Calculated properties

When Ca3Rh2Pd2As4 (P-3m1) is calculated with DFT (r2SCAN), the G is 33.0 GPa, the modulus of elasticity is 87.4 GPa, the ν is 0.33, the ρ is 6.15 g/cm^3, the bulk modulus −V(∂P/∂V) is 77.9 GPa and the universal anisotropy index A^U is 0.48. When Sr₂Ca₄SeTe₅ (C2/m) (uniaxial strain ∥ [010]: -2%) is calculated with DFT (PBEsol), the cell volume per atom is 31.5 Å³/atom. When Li on Mg's site in Mg2GeO4 (Imma) (site 4e at 0 0.25 0.64) is calculated with r2SCAN with HSE06 band edges (remark: further charges may be stable), the no. of unpaired electrons for defect charge 0 is 1 and the no. of unpaired electrons for defect charge -1 is 0.00. When Sr₂Ga₅Sn (Cmcm) is calculated with DFT (r2SCAN), the unscreened Drude ħω_p is 3.01 eV, the minimum Drude plasma frequency over polarization directions is 2.53 eV, the lowest bulk plasmon energy is 12.55 eV, the solar energy absorption of an opaque layer is 42 %, the visible light transmittance of a 10 nm film is 17 % and the width of the photon-energy range with hyperbolic dispersion is 0.00 eV. When CoNi3 (P4/mmm) is calculated with PBEsol+SOC, the magnetic moment per atom is 0.88 μB per atom. Experiment gives CoNi3 (alloy, Fm-3m) a saturation moment per atom of 0.9625 μB (magnetic induction). When n-type carriers in Ba₂LaAuO₆ (Fm3̄m) is calculated with HSE06+SOC, the peak τ-scaled power factor σS²/τ at 300 K is 35 ×10¹⁰ W/(m K² s), the peak τ-scaled power factor σS²/τ at 600 K is 62 ×10¹⁰ W/(m K² s) and the peak τ-scaled power factor σS²/τ at 900 K is 84 ×10¹⁰ W/(m K² s). When delta-GaSe is calculated with r2SCAN+rVV10, the percentage lattice strain Δa/a at 1% volume dilatation is 0.14 and the relative change in cell parameter c (%) for a relative volume change of 1% is 0.71. We ran r2SCAN+rVV10 on GaSeBr (Pmn21) and found that its energy above the hull (EAH) is 0.0 meV per atom, its cohesive energy per atom is 3.23 eV per atom and its ρ is 4.63 g/cm^3. Experiment gives GaSeBr (phase not stated) a density of 3.96 g/cm³. We ran DFT (r2SCAN) on Mg₂NiRuSb₂ (Ibam) and found that its electric field gradient Vzz at Mg is -0.75 ×10²¹ V/m², its asymmetry parameter of the electric field gradient at Mg is 0.01, its magnitude of the Mg quadrupole coupling constant is 3.60 MHz, its highest nuclear quadrupole resonance frequency of magnesium is 1.08 MHz, its electric field gradient Vzz at Ni is -1.38 ×10²¹ V/m² and its asymmetry parameter of the electric field gradient at Ni is 0.88. We ran hybrid DFT (HSE06) on wurtzite ZnO (+1.2% (101̄0) biaxial strain) and found that its unit cell dimension c is 5.286 Å, its ρ is 5.594 g/cm^3, its mean NN distance is 1.983 Å, its shortest Zn–X distance (X in the first shell) is 1.983 Å, its longest Zn bond length in the first coordination shell is 1.996 Å and its strain along the (101̄0) plane normal is -1.261 %. In experiments on unstrained ZnO (wurtzite, P63mc), a = 3.25, c = 5.21 Å (300 K). In experiments on unstrained ZnO (zincite, P63mc), the density is 5.675 g/cm³ (at STP). When HfZrPtSe₆ (P3m1) (-1% (0001) biaxial strain) is calculated with r2SCAN+rVV10, the lowest zone-center optical phonon frequency (negative if imaginary) is 19.73 cm-1. We ran DFT (r2SCAN) on CaZnSnF₆ (P312) and found that its stiffness matrix element C11 is 87.9 GPa, its stiffness matrix element C12 is 71.4 GPa, its stiffness matrix element C13 is 54.4 GPa, its stiffness matrix element C33 is 61.5 GPa, its stiffness matrix element C44 is 29.0 GPa and its stiffness matrix element C15 is -6.3 GPa. We ran DFT (r2SCAN) on TiMoBe4 (P63/mmc) (remark: the magnetic order is undecided) and found that its max. atomic moment is 0.41 Bohr magnetons, its magnetization is 0.00 T, its abs(P(EF)) is 0.00 % and its lowest energy among non-FM spin configurations, referenced to FM is -2 meV per magnetic atom. When La4CoSb2 (I4/mmm) is calculated with r2SCAN+rVV10, the reflectivity (450 nm) is 40 %, the reflectivity (550 nm) is 40 %, the reflectivity (633 nm) is 40 % and the reflectivity (650 nm) is 40 %. We ran hybrid DFT (HSE06) on NbRuSi (P4/nmm) and found that its computed band gap is 0.00 eV. In the lab, NbRuSi (TiFeSi type, oI36, Ima2) shows a band gap of 0 eV (a metal, no gap). We ran r2SCAN+rVV10 and r2SCAN on Sn₂P₂S₆ (R3̄) and found that its Fröhlich polaron constant α of conduction electrons is 2.87, its binding energy of the electron polaron is 61 meV, its Frohlich coupling strength for holes is 2.23, its binding energy of the hole polaron is 49 meV, its polaron-renormalized hole effective mass is 1.1 m₀ and its mean LO phonon frequency ωLO is 22 meV. When ZnAlAsS (R3m) is calculated with DFT (r2SCAN), the K0 is 74 GPa. When MnAuSb (1 0 0) (F4̄3m) (top layer half a layer of Au, then MnSb) is calculated with DFT (r2SCAN), the local moment on the manganese atoms nearest the surface is 4.25 Bohr magnetons. When holes in AgIn2SbTe2 (I-4m2) is calculated with r2SCAN+SOC (remark: The undoped crystal's own electrons and holes change the coefficient by 10 μV/K or more up to 10¹⁹ per cm³ at 300 K, up to 10¹⁹ at 600 K and up to 10²⁰ at 900 K, and the second set's often at heavier doping and lower temperature too. Those values, of which some even have their sign reversed, hang on the gap, and on giving electrons and holes the same relaxation time. r2SCAN usually makes a gap too narrow. HSE06 gives these bands a gap of 0.28 eV), the peak τ-scaled power factor σS²/τ at 600 K is 15 ×10¹⁰ W/(m K² s) and the peak τ-scaled power factor σS²/τ at 900 K is 29 ×10¹⁰ W/(m K² s). We ran DFT (r2SCAN) on Nb₃Ge (P4₂/n) and found that its cell volume per atom is 17.5 Å³/atom. As measured, Nb3Ge (Pm-3n) has a volume of 17.25 Å³/atom (diffraction). We ran DFT (r2SCAN) on Sc5Rh6Sn (Cmmm) and found that its NN Sc–Rh separation is 2.76 Å and its NN Rh–Sn separation is 2.79 Å. When Co3Ti3Te2O16 (Cm) is calculated with r2SCAN+U, the Weiss constant θ is -23 K. When Mn3TiS6 (R3) is calculated with DFT (r2SCAN) (remark: metallic, and in good metals electrons carry most of the heat), the B/G is 2.57, the longitudinal sound velocity is 5.91 km/s, the S-wave velocity VS is 2.99 km/s, the Debye velocity is 3.36 km/s, the Debye temp. is 379 K and the theoretical minimum κL is 0.95 W m⁻¹ K⁻¹. When Pt₆AuAl (P4/mmm) is calculated with DFT (r2SCAN), the 5d-projected electron count per Pt site in the occupied bands is 9.0, the occupied Pt 5d band center relative to the Fermi level is -3.37 eV, the 5d-projected electron count per Au site in the occupied bands is 9.6, the occupied Au 5d band center relative to the Fermi level is -4.45 eV, the 3p-projected electron count per Al site in the occupied bands is 2.1 and the occupied Al 3p band center relative to the Fermi level is -5.10 eV. We ran r2SCAN+SOC on Co₂ZnGa₂ (P4/mbm) and found that its spin magnetization is 0.32 T. When HgMoO₄ (C2/c) is calculated with DFT (r2SCAN), the formation energy per atom is -1.58 eV per atom. We ran r2SCAN+U on Na₃Fe₂PdO₆ (C2/m) and found that its hole effective mass along [010] is 15 m₀ and its effective hole mass along a direction 4° from the a axis is 19 m₀. We ran DFT (r2SCAN) on Fe₂CoB₂ (P4/mbm) and found that its electric field gradient Vzz at B is -0.31 ×10²¹ V/m², its asymmetry parameter of the electric field gradient at B is 0.76, its magnitude of the B quadrupole coupling constant is 0.307 MHz and its highest nuclear quadrupole resonance frequency of boron is 0.167 MHz. When C8H18N3OP (P-1) is calculated with r2SCAN+rVV10, the computed band gap is 5.48 eV. When MgCoZn11 (C2/m) is calculated with DFT (r2SCAN), the cell volume per atom is 14.5 Å³/atom. We ran DFT (r2SCAN) on NiPdSn₂ (P2₁/m) and found that its cell volume per atom is 18.2 Å³/atom. We ran DFT (PBEsol) on NbN (I4₁md) and found that its lowest zone-center optical phonon frequency (negative if imaginary) is 222.9 cm-1.